First-principles data

Experiment gives ZnF2 (P42/mnm) a bulk modulus of 105 GPa. At the AM05 level, rutile ZnF2 in P42/mnm shows a bulk modulus of 104 GPa.
According to DFT (PBEsol), Ca2AlNbO6 in Fm-3m (on the lattice of Sr2AlNbO6) has a bulk modulus of 153 GPa.
At the DFT (r2SCAN) level, Hf4Ru5In in P4/mmm shows a bulk modulus of 204 GPa.
At the DFT (r2SCAN) level, Sr3MnO4 in Pmmm shows a bulk modulus of 105 GPa.
At the DFT (r2SCAN) level, Y2IrAu in Fm-3m, cubic shows a bulk modulus of 116 GPa.
As measured, Al2Cu (I4/mcm) has a bulk modulus of 113.4 GPa (4.2 K, ultrasonic pulse-echo). According to PET-OMAD-S (machine-learned potential), C16 Al2Cu has a bulk modulus of 101 GPa.
At the PET-OMAD-S (machine-learned potential) level, In4Al3As4Sb3 in R3m, rhombohedral shows a bulk modulus of 51 GPa.
According to r²SCAN+rVV10, CrBrCl2 in C2/m, monoclinic has a bulk modulus of 24 GPa.
According to r²SCAN+rVV10, AgPd2Te4 in P2/m, monoclinic has a bulk modulus of 65 GPa.
According to DFT (r2SCAN), Ba2Ta2O7 in Fd-3m, cubic has a bulk modulus of 168 GPa.
At the DFT (r2SCAN) level, Ba2Cu3AuAs4 in P-4m2, tetragonal shows a bulk modulus of 75 GPa.
According to DFT (r2SCAN), MgSi2B12 in Pnma, orthorhombic has a bulk modulus of 173 GPa.
At the DFT (r2SCAN) level, ordered In1.75Ga0.25O3 in C2/c, monoclinic shows a bulk modulus of 172 GPa.
According to DFT (r2SCAN), Sc2CoNi in P4/mmm has a bulk modulus of 109 GPa.
At the DFT (r2SCAN) level, Y2Pt5Si2 in P4/mmm shows a bulk modulus of 168 GPa.
At the SevenNet-0 (machine-learned potential) level, NbMo in Amm2, orthorhombic shows a bulk modulus of 219 GPa.